DFT results

We ran r2SCAN on YRh₄In₃ (space group R3̄m) and found that its cell volume per atom is 17.2 Å^3/atom.
We ran r2SCAN on Sc₂MnPtC (space group P4/mmm) and found that its cell volume per atom is 15.4 Å^3/atom.
When GeSb₄S₇ (space group P2₁/m) is calculated with r2SCAN+rVV10, the cell volume per atom is 24.3 Å^3/atom.
When ordered PuAs₀.₇₅P₀.₂₅ (space group Pm3̄m) is calculated with rev-vdW-DF2, the cell volume per atom is 23.9 Å^3/atom.
We ran LDA on In₃GaP₃As (space group Amm2) and found that its cell volume per atom is 24.2 Å^3/atom.
As measured, NaMn(CN)3 (R-3) has a volume of 15.21 Å³/atom (300 K, diffraction). We ran r2SCAN on NaMn(CN)₃ (space group R3̄) and found that its cell volume per atom is 14.6 Å^3/atom.
When CsLiPuO₃ (space group P2₁/m) is calculated with r2SCAN+U, the cell volume per atom is 18.1 Å^3/atom.
We ran r2SCAN on LaScF6 (space group Fm-3m) and found that its cell volume per atom is 20.6 Å^3/atom.
Experiment gives CdTiO3 (Pna21) a volume of 11.03 Å³/atom (diffraction). We ran PBEsol on CdTiO₃ (space group Pmc2₁) and found that its cell volume per atom is 11.0 Å^3/atom.
We ran r2SCAN on Y₃Pt₇Cu₂ (space group R3̄m) and found that its cell volume per atom is 17.7 Å^3/atom.
When CaMgZr₃C₂O₃ (space group R3m) is calculated with r2SCAN, the cell volume per atom is 12.4 Å^3/atom.
When Mn₂NbSn (space group Fm3̄m) is calculated with r2SCAN+rVV10, the cell volume per atom is 16.4 Å^3/atom.
When Ti2Ru3Ge (space group P-3m1) is calculated with r2SCAN, the cell volume per atom is 14.0 Å^3/atom.
When AgAlP₂S₆ (space group C2) is calculated with r2SCAN+rVV10, the cell volume per atom is 20.3 Å^3/atom.
When FrAuI₂Cl (space group I4/mmm) is calculated with r2SCAN+rVV10, the cell volume per atom is 37.5 Å^3/atom.
We ran r2SCAN on PdIrSbO₆ (space group P3̄1c) and found that its cell volume per atom is 11.6 Å^3/atom.